First-principles data

monoclinic Ti$_{2}$AlSe$_{4}$ (C2/m) by r2SCAN+rVV10 (remark: the magnetic order is undecided) -> largest atomic magnetic moment 0.75 μB, J$_{s}$ 0.00 T, absolute DOS spin polarization at E$_{F}$ 0.00 %, min(E$_{non}$-FM) − E$_{FM}$ -1 meV per magnetic atom
SrMg4Pd (Pmma) by r2SCAN -> Sr 4d contribution to N(E$_{F}$) in states per eV per Sr atom 0.96, Pd 4d contribution to N(E$_{F}$) in states per eV per Pd atom 0.10
monoclinic ordered Ga$_{0.5}$Al$_{0.5}$N (Cm), biaxial ε$_{∥}$ = +0.75%, (100) plane by r2SCAN -> CBM effective mass 0.25 mₑ
amorphous Si94B6 oxynitride with 94% N by r2SCAN+rVV10 (remark: a learned potential made the glass) -> density (d) 2.971 g cm⁻³, E 250 GPa, cation coordination number (mean) 3.95, average bond length d$_{avg}$ 1.724 angstrom, formation energy -1.15 eV per atom
hexagonal MnB$_{2}$ (P6/mmm) by PET-OMat-S (machine-learned potential) -> enthalpy of formation -0.28 eV per atom [expt.: formation enthalpy = -63.4 kJ/mol (at 298 K, by high-temperature solution calorimetry)]
trigonal SnTa$_{2}$S$_{4}$Se$_{2}$ (P3m1), biaxial ε$_{∥}$ = -1.2%, (0001) plane by vdW-DF-cx -> DOS within ~0.2 eV of E$_{F}$ 0.702 states/eV per atom
cubic Y$_{2}$SrO$_{4}$ (Fd$\bar{3}$m), point defect Y$_\text{i}$ by r2SCAN with HSE06 band edges (remark: further charges may be stable) -> trap depth E$_{c}$ − E$_{t}$ (+2/+3) 1.03 eV, trap level E$_{t}$ − E$_{v}$ (+1/+2) 4.98 eV, trap depth E$_{c}$ − E$_{t}$ (+1/+2) 0.29 eV
triclinic MnNiO$_{3}$ (P$\bar{1}$) by r2SCAN -> theoretical density 5.62 g cm⁻³, energy relative to the most stable decomposition products 77 meV/atom, E$_{coh}$ 4.95 eV per atom
LiB$_{3}$O$_{5}$(100) on GaF$_{3}$(01$\bar{1}$2) by r2SCAN+rVV10 with HSE06 band edges -> ΔE$_{v}$ (LiB$_{3}$O$_{5}$ relative to GaF$_{3}$) 1.40 eV, ΔE$_{c}$ (LiB$_{3}$O$_{5}$ relative to GaF$_{3}$) 2.05 eV
tetragonal RhIr$_{4}$ (I4/m) by r2SCAN -> volume 14.2 A^3/atom
tetragonal Ag$_{6}$GeO$_{8}$S (I4$_{1}$/amd), free carriers (electrons) by r2SCAN + spin-orbit coupling (remark: The undoped crystal's own electrons and holes change the coefficient by 10 μV/K or more up to 10¹⁹ per cm³ at 300 K, up to 10²⁰ at 600 K and up to 10²⁰ at 900 K, and the second set's often at heavier doping and lower temperature too. Those values hang on the gap, and on giving electrons and holes the same relaxation time. r2SCAN can close a real gap. HSE06 gives these bands a gap of 0.78 eV) -> Seebeck coefficient α for a doping density of 1e+18/cm³ at 900 K -79 μV/K, Seebeck coefficient α for a doping density of 1e+19/cm³ at 900 K -83 μV/K, Seebeck coefficient α for a doping density of 1e+20/cm³ at 900 K -107 μV/K, Seebeck coefficient α for a doping density of 1e+21/cm³ at 900 K -59 μV/K
triclinic FeNaSe$_{2}$ (P1) by HSE06 -> calculated VBM–CBM gap 1.71 eV
monoclinic CrPSe$_{3}$S (C2/m), 300 K by r2SCAN+rVV10 -> median v$_{g}$ of heat-carrying phonons along the κ$_{max}$ direction 1.9 km s⁻¹, median lifetime of the phonons responsible for heat conduction along the easiest heat-flow direction 26 ps
monoclinic FeCuY$_{2}$O$_{6}$ (P2$_{1}$/c) by r2SCAN+U -> CBM effective mass 2.30 mₑ
trigonal Sb$_{3}$TeI$_{7}$ (P3m1) by r2SCAN+rVV10 -> principal EFG component V$_{zz}$ at the Sb site -12.0 ×10²¹ V/m², EFG asymmetry parameter η at the Sb site 0.02, modulus of the antimony nuclear quadrupole coupling e²Qq/h 158 MHz, highest pure quadrupole resonance frequency of antimony 47.4 MHz, principal EFG component V$_{zz}$ at the Te site -1.05 ×10²¹ V/m², EFG asymmetry parameter η at the Te site 0.00
rhombohedral ordered Sn$_{0.125}$Si$_{0.875}$ (R3m), biaxial ε$_{∥}$ = -3%, (0001) plane by revM06 -> calculated direct band gap 2.474 eV
2H-WTe2 (P63/mmc), Te 3d core level, reference: NiTe2, in space group 164 by r2SCAN -> E$_{B}$ referred to the valence-band maximum (VBM) 572.63 eV, core-level shift (CLS) 0.01 eV, initial-state shift -0.76 eV, screening contribution to the core-level shift 0.77 eV
tetragonal SrGe$_{2}$P$_{2}$ (P4$_{2}$mc), point defect Vac$_\text{P}$ by HSE06 -> trap level E$_{t}$ − E$_{v}$ (0/+1) 0.60 eV, trap depth E$_{c}$ − E$_{t}$ (0/+1) 0.52 eV, trap level E$_{t}$ − E$_{v}$ (-1/0) 0.66 eV, trap depth E$_{c}$ − E$_{t}$ (-1/0) 0.47 eV
orthorhombic AlNb (Cmcm) by RPA@r2SCAN -> enthalpy of formation -0.28 eV per atom
Co2(PO4)(OH) (Pnnm) by r2SCAN+U -> pressure derivative of the band gap -21.5 meV/GPa, calculated V(dE_g/dV) 1.94 eV, calculated change in the smallest direct energy gap per unit volumetric strain 1.94 eV, logarithmic volume derivative of the magnetic moment 0.02, bulk modulus B 90.4 GPa
triclinic Be$_{4}$Zn$_{2}$SeS$_{5}$ (P1) by r2SCAN+rVV10 -> volume 16.3 A^3/atom
tolovkite (IrSbS) (P2$_{1}$3), (211) surface by r2SCAN+rVV10 (remark: may be polar) -> E$_{surf}$ 1.83 J/m²
tetragonal AgRhCa$_{2}$N (P4/mmm) by r2SCAN -> bulk modulus 81 GPa
cubic PdRuYLa (F$\bar{4}$3m) by r2SCAN -> average Bader charge of La 1.27 e, average Bader charge of Y 1.58 e, average Bader charge of Ru -1.59 e, average Bader charge of Pd -1.26 e